DFT results

Formula, Symmetry, System, Theory, Remark, Result, measured
Mg4PdAg2Au, R-3m, -, DFT-r2SCAN, -, closest Mg–Ag contact distance 2.76 Å; closest Mg–Pd contact distance 2.81 Å; closest Mg–Au contact distance 2.82 Å, -
amorphous Hf₀.₆Zr₀.₂₈Ti₀.₁₂O₂, -, -, r2SCAN+rVV10, a learned potential made the glass, Cahill-Pohl minimum thermal conductivity at 300 K 0.98 W/mK; high-temperature minimum thermal conductivity (Cahill model) 1.1 W/mK; longitudinal sound velocity v_l 5.21 km s⁻¹; shear wave velocity 2.69 km s⁻¹, -
Zn₂Mg₂SeTe₃, "R3m, no. 160", -2% uniaxial deformation along [11-20], DFT-r2SCAN, -, frequency of the lowest Γ-point optical mode (negative values denote imaginary frequencies) 30.95 cm⁻¹, -
ordered Ge₀.₅Si₀.₅O₂, "I-4, no. 82", -, DFT-r2SCAN, -, powder d_eff 1.06 pm/V; max. d_SHG (all polarizations parallel) 1.46 pm/V; Miller δ 0.412 pm/V, -
FeRhCoSi, F-43m, -2% uniaxial strain along [001], DFT (LDA), -, density of electronic states g(E) within roughly 0.2 eV on either side of the Fermi level 1.464 states/eV per atom; Fermi velocity averaged over the Fermi surface 1.912 10⁵ m/s; spin polarisation of the electronic states near the Fermi level -66.85 %; highest spin moment of any atom 2.723 Bohr magnetons, -
TlTaS₃, "Pnma, no. 62", -, DFT-r2SCAN, without LO-TO splitting, highest phonon wavenumber at q = 0 (without LO–TO splitting) 441 cm⁻¹, -
Ba₂La₂CoTe₂O₁₂, "R-3, no. 148", -, DFT-r2SCAN, -, E_f -2.42 eV per atom, -
Ca₃MgTe₄, "P4/mmm, no. 123", "(001)-oriented surface, MgTe-terminated, with CaTe beneath, from the bulk band edges", DFT-HSE06, -, valence band maximum below the vacuum level 5.74 eV, -
perovskite-type YRh₃B, "Pm-3m, no. 221", -, r2SCAN+rVV10, -, E_f -0.82 eV per atom, -
MgNi₂, "P6₃/mmc, no. 194", -, DFT-r2SCAN, -, ratio of absorption cross-section to particle volume for a small sphere suspended in water at wavelengths of 400 to 700 nm 20 μm²/μm³; ratio of absorption cross-section to particle volume for a small sphere suspended in water at wavelengths of 700 to 1350 nm 4.7 μm²/μm³, -
filled skutterudite ThRu₄P₁₂, -, mobile electrons, HSE06+SOC, -, absolute Seebeck coefficient S(T = 300 K) at doping level N = 1e+18 cm⁻³ -686 μV/K; absolute Seebeck coefficient S(T = 300 K) at doping level N = 1e+19 cm⁻³ -491 μV/K; absolute Seebeck coefficient S(T = 300 K) at doping level N = 1e+20 cm⁻³ -299 μV/K; absolute Seebeck coefficient S(T = 300 K) at doping level N = 1e+21 cm⁻³ -131 μV/K, -
Cd₄Te₂SeS, "I-42m, no. 121", "interstitial H atom, under the most favorable growth conditions for the defect", r2SCAN+rVV10 with HSE06 band edges, further charges may be stable, midgap formation energy 1.20 eV, -
NaGa₂HfSiN₅, "Pm, no. 6", -, DFT-HSE06, -, computed direct band gap 2.04 eV, -
TiHg, P4/nmm, -, r2SCAN+D3(BJ)-ATM, doubtful, density of electronic states g(E) within roughly 0.2 eV on either side of the Fermi level 0.749 states/eV per atom; Fermi velocity averaged over the Fermi surface 3.676 10⁵ m/s, -
Sc₃YN₂, "P6₃/mmc, no. 194", -, r2SCAN+rVV10, -, computed E_g 0.00 eV, -
Ta₂VSi₂Ge, "Cmmm, no. 65", -, DFT (LDA), doubtful: it includes the strain energy of another functional's geometry, E_f -0.22 eV per atom, -
CdAl₄As₄S, "R3m, no. 160", -, DFT-r2SCAN, -, modulus of rigidity 38.0 GPa; modulus of elasticity 97.0 GPa; Poisson coefficient 0.28; mass per unit volume 3.94 g/cc; K 72.6 GPa; universal anisotropy 0.63, -
SrAgO₂, "C2/m, no. 12", 300 K, DFT-r2SCAN, -, "single-grain lattice thermal conductivity κ_l (a axis, 100 nm grain) 4.8 W/mK; single-grain lattice thermal conductivity κ_l (b axis, 100 nm grain) 3.6 W/mK; phonon thermal conductivity in the c direction inside one 100 nm grain 3.7 W/mK", -
TiNbC₂, "R3m, no. 160", -, DFT-HSE06, -, computed E_g 0.00 eV, -
CoRhZrTe₆, "Pm, no. 6", -, r2SCAN+rVV10, -, mass per unit volume 7.22 g/cc; energy above the lowest-energy combination of other phases 70 meV per atom; energy of cohesion 4.04 eV per atom; total density of states (TDOS) at E_F 0.40 per eV per atom, -
Hf2ZnAl3, R-3m, -, DFT-r2SCAN, -, Zn NQCC (absolute value) 5.30 MHz; highest Zn NQR frequency 1.59 MHz; V_zz(Al) 0.90 ×10²¹ V/m²; (V_xx − V_yy)/V_zz at the Al site 0.28; Al NQCC (absolute value) 3.20 MHz; highest Al NQR frequency 0.945 MHz, -
LaOBr, P4/nmm, on the r2SCAN structure, DFT-HSE06, -, computed direct band gap 5.30 eV, "optical gap 5.35 eV (powder, diffuse reflectance edge)"
C₂₀H₂₈Cl₂O₄, "P2₁/c, no. 14", -, r2SCAN+D3(BJ), -, mean atomic volume 9.1 Å^3/atom, -
Mg3TeO6, R3, "Mg vacancy, site 3a at 0 0 0.49", r2SCAN with HSE06 band edges, -, no. of unpaired electrons for defect charge -1 1; no. of unpaired electrons for defect charge -2 0.00, -